Calculated properties

- YNiO3 (Pnma): r2SCAN meta-GGA maximum local magnetic moment 1.32 Bohr magnetons, E(lowest non-FM order) − E(FM) 11 meV per magnetic atom; vs measured: YNiO3 (monoclinic distorted perovskite, insulating state, P21/c): ordered moment = 0.7 μB (powder, for Ni)
- SrCuO2 (Cmcm): r2SCAN+U+rVV10 maximum local magnetic moment 0.58 Bohr magnetons, saturation magnetic polarisation Js 0.00 T, E(lowest non-FM order) − E(FM) -159 meV per magnetic atom
- Hf2Fe9Ge4Si2 (R-3m): r2SCAN meta-GGA maximum local magnetic moment 2.63 Bohr magnetons, saturation magnetic polarisation Js 0.44 T, abs((N_↑ − N_↓)/(N_↑ + N_↓)) at EF 18 %, E(lowest non-FM order) − E(FM) -53 meV per magnetic atom
- TiVMoSe5 (P-1): r2SCAN+rVV10 maximum local magnetic moment 2.13 Bohr magnetons, saturation magnetic polarisation Js 0.00 T, abs((N_↑ − N_↓)/(N_↑ + N_↓)) at EF 42 %, E(lowest non-FM order) − E(FM) -12 meV per magnetic atom